| compound | symmetry | system | theory | remark | result | experiment |
|---|---|---|---|---|---|---|
| hcp Hf | - | at 6 GPa | DFT-PBE | - | volume per atom 21.5 Å³ per atom | Hf (P63/mmc) at ambient pressure: volume 22.38 Å³/atom (diffraction) |
| rutile VO2 | P42/mnm | neutral O vacancy, 24-atom cell, O-rich | DFT-r2SCAN | doubtful: it includes the strain energy of another functional's geometry | formation energy 3.05 eV | - |
| B1 PbS | - | at 2 GPa | DFT (LDA) | - | volume per atom 24.1 Å³ per atom | PbS (Fm-3m) at ambient pressure: volume 25.91 Å³/atom (150 K, diffraction) |
| tetragonal Zn<sub>3</sub>Al<sub>5</sub>Au<sub>4</sub> | P-42m | - | PET-OMat-S (machine-learned potential) | - | bulk modulus B<sub>0</sub> 87 GPa | - |
| hexagonal PdRhSi | P-62m | - | DFT-r2SCAN | - | volume per atom 13.8 Å³ per atom | - |
| hexagonal ZnKSb | P6<sub>3</sub>/mmc | - | r2SCAN+rVV10 | - | calculated Kane energy parameter of the lowest vertical band-to-band transition 11.64 eV | - |
| rhombohedral Sn<sub>3</sub>Se<sub>5</sub>S | R3 | two-dimensional crystal, 2 monolayers | PET-OMAD-S+D3(BJ) (machine-learned potential) | - | cleaving energy 0.61 J/m² | - |
| LiAlGe | P4/nmm | - | LAK | doubtful | density of electronic states g(E) within roughly 0.2 eV on either side of the Fermi level 0.081 states/eV per atom | - |
| tetragonal Al<sub>3</sub>Rh<sub>4</sub>Mg | P4/mmm | - | DFT-r2SCAN | - | ρ<sub>calc</sub> 7.93 g/cm3; DOS at E<sub>F</sub> 0.18 per eV per atom | - |
| tetragonal Ag<sub>2</sub>NaCsTe<sub>2</sub> | I4/mcm | - | DFT-r2SCAN | - | ρ<sub>calc</sub> 4.90 g/cm3; signed distance to the hull of all other phases (positive above) 63 meV/atom; crystal binding energy relative to isolated atoms 2.67 eV per atom | - |
| rhombohedral Al<sub>4</sub>C<sub>3</sub> | - | - | DFT-HSE06 | - | calculated direct band gap 2.89 eV; ρ<sub>calc</sub> 2.99 g/cm3 | density 2.99 g/cm³ (hexagonal) |
| monoclinic Cu<sub>3</sub>KTe<sub>2</sub> | C2/m | - | DFT-HSE06 | - | calculated bandgap 1.10 eV | - |